Calculated properties

triclinic Nb₂LiOTe₄Cl₁₀ in P1, No. 1 by r2SCAN+rVV10 => distance to the convex hull 28 meV per atom, cohesive energy per atom 3.63 eV/atom, DOS(EF) 0.22 per eV per atom, Sommerfeld constant without mass enhancement 9.4 mJ/(mol K²), density ρ 3.74 g/cm³, formation energy per atom including spin-orbit coupling -1.345 eV/atom
AlB2-type CrB2 in P6/mmm by r2SCAN, quasi-harmonic to first order, at constant pressure, with the electrons' part, if any => r2SCAN isobaric heat capacity at 300 K 48.0 J/(mol K) [expt.: heat capacity 12.809 cal/(mol K) (298 K)]
tetragonal Cu₂Pd₉Cr in P4/mmm, No. 123 by r2SCAN meta-GGA => distance to the convex hull 9 meV per atom, cohesive energy per atom 4.11 eV/atom, DOS(EF) 1.23 per eV per atom, Sommerfeld constant without mass enhancement 34.8 mJ/(mol K²), density ρ 10.97 g/cm³
NiAs-type MgSe by r2SCAN meta-GGA => heat capacity at 50 K and constant volume 12.2 J/(mol K), heat capacity at 100 K and constant volume 30.6 J/(mol K), heat capacity at 200 K and constant volume 43.4 J/(mol K), heat capacity at 298 K and constant volume 46.8 J/(mol K), heat capacity at 600 K and constant volume 49.0 J/(mol K), heat capacity at 1000 K and constant volume 49.6 J/(mol K) [expt.: MgSe (rock salt, Fm-3m): heat capacity 47.98 J/(mol K) (298 K)]
Ti2V2Mo in C2/m by r2SCAN meta-GGA => distance to the convex hull 42 meV per atom, cohesive energy per atom 4.89 eV/atom, DOS(EF) 1.25 per eV per atom, Sommerfeld constant without mass enhancement 14.75 mJ/(mol K²), density ρ 6.39 g/cm³
TaPtS5 in Cmcm by r2SCAN+rVV10 => distance to the convex hull 63 meV per atom, cohesive energy per atom 4.94 eV/atom, DOS(EF) 0.19 per eV per atom, Sommerfeld constant without mass enhancement 3.08 mJ/(mol K²), density ρ 6.44 g/cm³, formation energy per atom including spin-orbit coupling -0.676 eV/atom
orthorhombic IrSc₃Y₃Ge₂ in Amm2, No. 38 by r2SCAN meta-GGA => distance to the convex hull 0.0 meV per atom, cohesive energy per atom 5.23 eV/atom, DOS(EF) 0.48 per eV per atom, Sommerfeld constant without mass enhancement 10.17 mJ/(mol K²), density ρ 5.97 g/cm³, formation energy per atom including spin-orbit coupling -0.865 eV/atom
triclinic BaSbF₇ in P1̄, No. 2 by r2SCAN meta-GGA => phonon entropy at 50 K 32.4 J/(mol K), phonon entropy at 100 K 87.3 J/(mol K), phonon entropy at 200 K 180.0 J/(mol K), phonon entropy at 298 K 250.2 J/(mol K), phonon entropy at 600 K 391.5 J/(mol K), phonon entropy at 1000 K 502.2 J/(mol K)
orthorhombic NbTaN₂ in Cmc2₁, No. 36 by PBEsol+DMFT => electronic specific heat coefficient 0.308 mJ/(mol K²)
hexagonal GaMgTm in P6̄2m, No. 189 by r2SCAN meta-GGA => distance to the convex hull 0.0 meV per atom, DOS(EF) 0.11 per eV per atom, Sommerfeld constant without mass enhancement 0.75 mJ/(mol K²), density ρ 6.74 g/cm³
monoclinic Pt₂CaSi₃ in C2/m, No. 12 by r2SCAN meta-GGA => distance to the convex hull 100 meV per atom, cohesive energy per atom 5.32 eV/atom, DOS(EF) 0.21 per eV per atom, Sommerfeld constant without mass enhancement 3.00 mJ/(mol K²), density ρ 8.48 g/cm³, formation energy per atom including spin-orbit coupling -0.738 eV/atom
tetragonal TiSc₂Mg₂ in I4/mmm, No. 139, +1.5% shear strain between [001] and [110] by PBEsol+DMFT => electronic specific heat coefficient 11.055 mJ/(mol K²)
orthorhombic NiSc₂Sb in Amm2, No. 38 by PBEsol+DMFT => electronic specific heat coefficient 5.528 mJ/(mol K²)
tetragonal Ni₃Co in I4/mmm, No. 139 by PBEsol+DMFT => electronic specific heat coefficient 110.40 mJ/(mol K²)
alpha-Y₂Si₂O₇ by r2SCAN meta-GGA => heat capacity at 50 K and constant volume 24 J/(mol K), heat capacity at 100 K and constant volume 73 J/(mol K), heat capacity at 200 K and constant volume 144 J/(mol K), heat capacity at 298 K and constant volume 186 J/(mol K), heat capacity at 600 K and constant volume 242 J/(mol K), heat capacity at 1000 K and constant volume 262 J/(mol K)
tetragonal HfMgN₂ in I4₁/amd, No. 141 by r2SCAN meta-GGA => heat capacity at 50 K and constant volume 9.6 J/(mol K), heat capacity at 100 K and constant volume 27.6 J/(mol K), heat capacity at 200 K and constant volume 58.4 J/(mol K), heat capacity at 298 K and constant volume 75.6 J/(mol K), heat capacity at 600 K and constant volume 92.4 J/(mol K), heat capacity at 1000 K and constant volume 96.8 J/(mol K)
orthorhombic Al₅GaP₆ in Pmm2, No. 25 by DFT (PBEsol) => lowest ω_opt(Γ) (< 0 if imaginary) 80.11 cm^-1, average linear thermal expansion coefficient at 300 K 2.888 10⁻⁶/K, thermodynamic Grüneisen parameter γth at 300 K 0.443, heat capacity at 300 K under constant pressure 250.2 J/(mol K), entropy (298.15 K) 269.4 J/(mol K)
orthorhombic InBPAs in Pmm2, No. 25 by PET-OMAD-S (machine-learned potential) => lowest ω_opt(Γ) (< 0 if imaginary) 95.51 cm^-1, average linear thermal expansion coefficient at 300 K 5.837 10⁻⁶/K, thermodynamic Grüneisen parameter γth at 300 K 0.833, heat capacity at 300 K under constant pressure 83.64 J/(mol K), entropy (298.15 K) 102.20 J/(mol K)
orthorhombic NbZrB₄ in Immm, No. 71 by PBEsol+DMFT => electronic specific heat coefficient 3.876 mJ/(mol K²)
trigonal Mo₂Si in P3̄1m, No. 162 by PBEsol+DMFT => electronic specific heat coefficient 3.117 mJ/(mol K²)
triclinic K₂CdSbS₄H in P1̄, No. 2 by r2SCAN+rVV10 => heat capacity at 50 K and constant volume 81.0 J/(mol K), heat capacity at 100 K and constant volume 138.6 J/(mol K), heat capacity at 200 K and constant volume 184.5 J/(mol K), heat capacity at 298 K and constant volume 199.8 J/(mol K), heat capacity at 600 K and constant volume 212.4 J/(mol K), heat capacity at 1000 K and constant volume 217.8 J/(mol K)
tetragonal AlAu₄Y₅ in P4/mmm, No. 123 by r2SCAN meta-GGA => distance to the convex hull 44 meV per atom, cohesive energy per atom 4.61 eV/atom, DOS(EF) 0.53 per eV per atom, Sommerfeld constant without mass enhancement 12.5 mJ/(mol K²), density ρ 9.03 g/cm³, formation energy per atom including spin-orbit coupling -0.840 eV/atom
tetragonal Cr₄Zr₄Si₇ in I4/mmm, No. 139 by r2SCAN meta-GGA => distance to the convex hull 26 meV per atom, cohesive energy per atom 5.23 eV/atom, DOS(EF) 0.51 per eV per atom, Sommerfeld constant without mass enhancement 18.0 mJ/(mol K²), density ρ 5.57 g/cm³
monoclinic Sn₂Co₂La₂C in C2/m, No. 12 by r2SCAN meta-GGA => distance to the convex hull 49 meV per atom, cohesive energy per atom 4.97 eV/atom, DOS(EF) 0.57 per eV per atom, Sommerfeld constant without mass enhancement 9.45 mJ/(mol K²), density ρ 7.39 g/cm³, formation energy per atom including spin-orbit coupling -0.478 eV/atom
BaSe in P63/mmc by r2SCAN meta-GGA => entropy (298.15 K) 91.18 J/(mol K) [expt.: BaSe (Fm-3m): standard entropy 89.6 J/(mol K) (298 K)]
cubic Bi₃In₄P in P4̄3m, No. 215 by PET-OMAD-S (machine-learned potential) => average linear thermal expansion coefficient at 300 K 2.319 10⁻⁶/K, thermodynamic Grüneisen parameter γth at 300 K 0.241, heat capacity at 300 K under constant pressure 192.96 J/(mol K), entropy (298.15 K) 382.80 J/(mol K)
Au8In2Si in Cm by r2SCAN meta-GGA => distance to the convex hull 44 meV per atom, cohesive energy per atom 3.42 eV/atom, DOS(EF) 0.27 per eV per atom, Sommerfeld constant without mass enhancement 7.0 mJ/(mol K²), density ρ 14.54 g/cm³, formation energy per atom including spin-orbit coupling -0.072 eV/atom
orthorhombic ZnCaOS in Cmc2₁, No. 36 by r2SCAN meta-GGA => heat capacity at 50 K and constant volume 16.8 J/(mol K), heat capacity at 100 K and constant volume 44.8 J/(mol K), heat capacity at 200 K and constant volume 74.8 J/(mol K), heat capacity at 298 K and constant volume 86.4 J/(mol K), heat capacity at 600 K and constant volume 96.0 J/(mol K), heat capacity at 1000 K and constant volume 98.4 J/(mol K)
open-framework Si (Si24) by r2SCAN meta-GGA => phonon entropy at 50 K 0.10 k_B per atom, phonon entropy at 100 K 0.48 k_B per atom, phonon entropy at 200 K 1.44 k_B per atom, phonon entropy at 298 K 2.31 k_B per atom, phonon entropy at 600 K 4.16 k_B per atom, phonon entropy at 1000 K 5.63 k_B per atom [expt.: Si (Fd-3m): standard entropy 18.8 J/(mol K) (298.15 K, evaluated compilation)]
ScZr5Ru4 in P4/mmm by r2SCAN meta-GGA => distance to the convex hull 54 meV per atom, cohesive energy per atom 6.31 eV/atom, DOS(EF) 0.45 per eV per atom, Sommerfeld constant without mass enhancement 10.6 mJ/(mol K²), density ρ 8.06 g/cm³
rhombohedral BaZrB₂O₆ in R3̄c, No. 167 by r2SCAN, harmonic => first phonon band gap edge ratio from r2SCAN (upper/lower, 1 when there is no gap) 1.1, E_ZPE (r2SCAN) 92.3 meV per atom, S_vib(298 K, r2SCAN) 189 J/(mol K)
rhombohedral NbP in R3m, No. 160 by PBEsol+DMFT => electronic specific heat coefficient 4.224 mJ/(mol K²) [expt.: NbP (I41md): Sommerfeld coefficient 0.15 mJ/(mol K²) (below 10 K, from the heat capacity, on a single crystal)]